Calculated properties

Measurements on CaZn2N2 (P-3m1) find a band gap of 1.9 eV (crystalline CaZn2N2, powder, 300 K, optical absorption). According to DD-RSH-CAM with spin-orbit coupling, CaZn2N2 in P-3m1 has a theoretical band-gap energy of 2.1 eV.

According to HSE, C8H20Cl4N2Pb in P21/c has a theoretical band-gap energy of 3.9 eV.